Sr3TaO5 (P-3) / r2SCAN meta-GGA / average volume per atom 18 Å³ per atom
anti-Th3P4-type La4Bi3 / r2SCAN+rVV10 / average volume per atom 34 Å³ per atom
SrW2O7 (Cmc2_1) / r2SCAN meta-GGA / average volume per atom 14 Å³ per atom
Mo3Ir2NiSi3 (P3m1) / r2SCAN meta-GGA / average volume per atom 16 Å³ per atom
CsLiSO3·2H2O (Cm) / r2SCAN meta-GGA / average volume per atom 13 Å³ per atom [measured: volume = 12.84 Å³/atom (diffraction)]
Cr2NbO6 (Fdd2) / r2SCAN+U / average volume per atom 10 Å³ per atom
La3AuZn (Cmcm) / r2SCAN meta-GGA / average volume per atom 29 Å³ per atom
TiCuSi2 (P4/nmm) / r2SCAN meta-GGA / average volume per atom 14 Å³ per atom